Simulation summary

| Compound | Space group | Case | Theory | Remark | Result | expt. |
|---|---|---|---|---|---|---|
| Y2MgPd2 | P4/mbm, #127 | - | DFT (PBE) | - | net magnetization 0.00 Bohr magnetons per atom | - |
| SiC | P3m1, #156 | uniaxial strain ∥ [1-100]: +2%, transverse dimensions constant | DFT (PBEsol) | - | avg. NN distance r_NN 1.803 Å; shortest Si–X distance (X in the first shell) 1.891 Å; longest Si–X distance (X = first-shell neighbor) 1.929 Å | - |
| rock-salt LaS | - | (001) biaxial strain, ε = -0.8% | PET-OMat-S (machine-learned potential) | - | minimum optical phonon frequency ω_min at the Γ point (imaginary modes negative) 247.9 cm⁻¹ | - |
| InAlP2 | P-4m2 | +0.8% biaxial strain in the (100) plane | DFT (PBEsol) | - | K_0 73 GPa | - |
| ThAl2 | P6/mmm | - | r²SCAN, harmonic | - | r2SCAN wavenumber of the lowest Γ-point optical phonon (negative when imaginary) 148 cm⁻¹; largest vibrational wavenumber at the Brillouin-zone centre (r2SCAN, LO shift omitted) 398 cm⁻¹; ω_min at cell-doubling q-points (r2SCAN, negative if imaginary) 56 cm⁻¹; r²SCAN minimum phonon frequency (negative if imaginary, otherwise set to 0) 0 cm⁻¹; ω_max (r2SCAN) 412 cm⁻¹; average phonon frequency ⟨ω⟩ calculated with r2SCAN 204 cm⁻¹ | - |
| rock-salt SrSe | Fm-3m, #225 | uniaxial strain ∥ [001]: +1.5%, transverse dimensions constant | DFT (PBE) | doubtful | electron effective mass 0.37 m0 | - |
| Ti2TaC3 | P-3m1, #164 | - | DFT (PBEsol) | - | electronic density of states near the Fermi level (within about 0.2 eV) 0.256 states/eV per atom; isotropically averaged Drude plasma energy 5.224 eV; ab-plane unscreened plasma frequency 5.127 eV; c-axis Drude plasma frequency 5.413 eV; ρ_0λ averaged over transport directions 12.02 10⁻¹⁶ Ω m²; product of resistivity and electron mean free path in the ab plane 12.50 10⁻¹⁶ Ω m² | - |
| Tl2Cu2HfSe4 | C222, #21 | - | r²SCAN+rVV10 | - | calculated E_g 1.54 eV | - |
| RuP8 | C2/m, #12 | - | r²SCANh | - | mean atomic volume 17.6 Å^3/atom | - |
| face-centered tetragonal In | - | - | DFT (PBEsol) | - | ρ_0λ averaged over transport directions 6.862 10⁻¹⁶ Ω m²; product of resistivity and electron mean free path in the ab plane 6.688 10⁻¹⁶ Ω m²; out-of-plane (c-axis) ρλ product 7.240 10⁻¹⁶ Ω m²; isotropic Poisson ratio (VRH) 0.451; v_L (polycrystal) 2.604 km/s; v_t (polycrystal) 0.780 km/s | Poisson's ratio = 0.45 (tetragonal), longitudinal speed of sound = 2.5 km/s, transverse speed of sound = 0.91 km/s |
| Th2PtSi3 | Imm2, #44 | - | PBEsol with the coupling to phonons | - | linear specific heat coefficient 7.87 mJ/(mol K²) | - |
| gamma-MgAgSb | - | 3 GPa | PET-OMAD-S (machine-learned potential) | - | polycrystalline shear modulus in the Voigt-Reuss-Hill approximation 17.95 GPa; Hill Young's modulus E_H 49.94 GPa; elastic stiffness c11 87.00 GPa; elastic stiffness c12 70.91 GPa; elastic stiffness c44 30.46 GPa; isotropic Poisson ratio (VRH) 0.391 | MgAgSb (I-4c2): Young's modulus = 55 GPa (polycrystal, nanostructure, indentation) |
| Ca2Pd2Cd | Immm, #71 | - | DFT (PBEsol) | - | electrical resistivity at 300 K 7.7 μΩ cm | - |
| rhombohedral Al4C3 | R-3m, #166 | 4 GPa | PBEsol on HSE06 bands with spin–orbit coupling | - | 300 K electron mobility averaged over x, y and z 273.9 cm2/V·s; mobility of electrons within the basal plane at T = 300 K 339.9 cm2/V·s; 300 K electron mobility along the crystallographic c-axis 141.8 cm2/V·s; directionally averaged hole mobility at 300 K 22.24 cm2/V·s; μ_h (⊥ c, 300 K) 28.04 cm2/V·s | - |
| Lu2AsO2 | Ibam, #72 | - | DFT (r2SCAN) | - | volumetric mass density 8.61 g/cm3; decomposition energy ΔE_d (compound minus competing phases) 105 meV per atom; cohesive energy of the solid 6.36 eV/atom | - |
| BaCd3F8 | Pm-3m, #221 | - | PET-OMAD-S (machine-learned potential) | doubtful: the cell and its end members may not have kept one structure | enthalpy of mixing ΔH_mix from the Fm-3m end members CdF2 and BaF2 55.91 meV per atom | - |
| LaEu2NbO6 | P21/c, #14 | - | DFT (r2SCAN) | - | K_0 136 GPa | - |
| LiGa2 | P4/mmm, #123 | - | DFT (r2SCAN) | - | volumetric mass density 4.93 g/cm3; cohesive energy of the solid 2.58 eV/atom; DOS at E_F 0.276 per eV per atom | - |
| Pd3Cu3Sn2 | P-6m2, #187 | - | DFT (r2SCAN) | - | minimum optical phonon frequency ω_min at the Γ point (imaginary modes negative) 56.53 cm⁻¹ | - |
| Ta2Se5 | Pmmn | sheet, 1 layer | PBE+D3(BJ) | - | avg. NN distance r_NN 2.391 Å; height difference Δz between the highest and lowest atoms 5.398 Å; unit-cell edge length a 4.628 Å; lattice parameter b 15.33 Å | - |
| SiO2 | I-4, #82 | (110) biaxial strain, ε = -1.5% | Tersoff (force field) | - | elastic strain energy 2.101 meV per atom; average in-plane stress (tensile positive) -1.351 GPa | - |
| ZrC2 | P6/mmm, #191 | - | DFT (PBEsol) | doubtful | c-axis Drude plasma frequency 7.397 eV | - |
| Na4Ti4SnO12 | P3, #143 | - | DFT (r2SCAN) | - | ΔH_f -2.74 eV/atom | - |
| MnCoPtGe | F-43m | - | DFT (r2SCAN) | - | ΔH_f -0.36 eV/atom | - |